First-principles data

| Crystal | Symmetry | Case | Theory | Result | observed |
|---|---|---|---|---|---|
| Zn2P2Se3S3 | R-3 | - | r²SCAN+rVV10 | density 4.12 g cm⁻³; decomposition energy ΔE_d (compound minus competing phases) 11 meV atom⁻¹; cohesive energy per atom 3.22 eV per atom | - |
| Cs2InCrBr6 | Fm-3m, cubic | - | DFT (r2SCAN) | average volume per atom 34.8 Å^3/atom | - |
| Rb2MgHfS4 | I-42m, tetragonal | - | hybrid DFT (HSE06) | calculated band gap E_g 3.95 eV | - |
| CdPd2F6 | P2_12_12, orthorhombic | - | DFT (r2SCAN) | ΔH_f -1.73 eV per atom | - |
| YSb2O4I | P4/mmm, tetragonal | - | G0W0@r²SCAN (with r²SCAN's spin-orbit coupling added) | calculated direct QP gap (G₀W₀+SOC) 2.14 eV; calculated G₀W₀+SOC gap difference E_g(direct) − E_g(fundamental) 0.43 eV | - |
| indium(II) telluride-II | - | under biaxial strain of -3% in the (111) plane | DFT (r2SCAN) | e-ph resistivity at 300 K (I ∥ ab) 22.61 micro-ohm cm; ρ_c (phonon-limited, 300 K) 20.37 micro-ohm cm; e-ph coupling constant 0.759; conduction-electron mean free path at 300 K 5.942 nm | unstrained InTe (cubic rocksalt, Fm-3m): electron–phonon coupling constant = 0.63 (by McMillan's formula, specific heat with McMillan formula) |
| TlZnMoO4(OH) | C2/m, monoclinic | - | r²SCAN+rVV10 | calculated band gap E_g 2.73 eV | - |
| Zn2PN3 | Cmc2_1, orthorhombic | - | hybrid DFT (HSE06) | calculated band gap E_g 4.17 eV | band gap = 4.2 eV (powder, N K-edge X-ray emission and absorption spectroscopy) |
| diamond cubic Si | Fd-3m | at 6 GPa | DFT (LDA) | mean high-frequency relative permittivity 13.17; isotropically averaged refractive index n(λ → ∞) 3.630; Δn (n_e − n_o) 0.000 | Si (Fd-3m) at ambient pressure: electronic permittivity = 11.9 (300 K), refractive index = 3.49 (at 1350 nm) |
| GeS2 | Fdd2 | - | HSEsol | average volume per atom 27.5 Å^3/atom | volume = 24.82 Å³/atom (diffraction) |
| BaPtBi | P2_13, cubic | - | r²SCAN+rVV10 | hyperbolic window width ΔE 0.00 eV; CIE 1976 a,b chroma 4; L* 68; CIE a* 4; yellowness (b*) 0.00; solar absorptance of a flat surface 55 % | - |
| PtSc6Cl10 | P-1, triclinic | - | r²SCAN+rVV10 | average volume per atom 23.4 Å^3/atom | - |